Experiments find that LiH4CPO3 (P21/c, Z = 4, 85 K, diffraction) has a conventional cell volume of 398.1 Å³. Experiments find that Mo5Si3 (W5Si3 type, I4/mcm, 32 atoms per cell) has a conventional cell volume of 456 Å³. Experiment gives GdCuSe2ClO6 (P-1, 44 atoms per cell, diffraction) a conventional cell volume of 671.2 Å³. Experiments find that KSbO3 (Pn-3, 60 atoms per cell, diffraction) has a conventional cell volume of 884.7 Å³. Experiments find that H8C4SNClO2 (P21/c, 68 atoms per cell, 173 K, diffraction) has a conventional cell volume of 731.2 Å³. Experiment gives Ta (bcc, Im-3m, 2 atoms per cell, 298 K, X-ray diffraction) a conventional cell volume of 35.87 Å³. Experiment gives ThO2 (Fm-3m, 12 atoms per cell, diffraction) a conventional cell volume of 174.9 Å³. Experiments find that ThSiO4 (thorite (zircon type), I41/amd, 24 atoms per cell, 298 K, X-ray diffraction) has a conventional cell volume of 322.8 Å³. Experiment gives LaTe (NaCl structure, Fm-3m, Z = 4, X-ray powder diffraction) a conventional cell volume of 265.8 Å³. Experiments find that LiVPH4O7 (Cmce, 112 atoms per cell, 223 K, diffraction) has a conventional cell volume of 1031 Å³. Experiments find that ZnH4Br2O2 (Immm, Z = 6, diffraction) has a conventional cell volume of 861.2 Å³. Experiments find that Mn2Hg5 (P4/mbm, 14 atoms per cell, diffraction) has a conventional cell volume of 285.4 Å³. Experiment gives RbFeF4 (phase II, P4/mbm, Z = 2, 440 K, diffraction) a conventional cell volume of 185.7 Å³. Experiments find that LuI3 (hexagonal, R-3, hexagonal axes, Z = 6) has a conventional cell volume of 980.8 Å³. Experiments find that Cu3WO6 (Pa-3, 80 atoms per cell, diffraction) has a conventional cell volume of 940.3 Å³. Experiments find that CsNb6I11 (P6322, 36 atoms per cell, diffraction) has a conventional cell volume of 1248 Å³.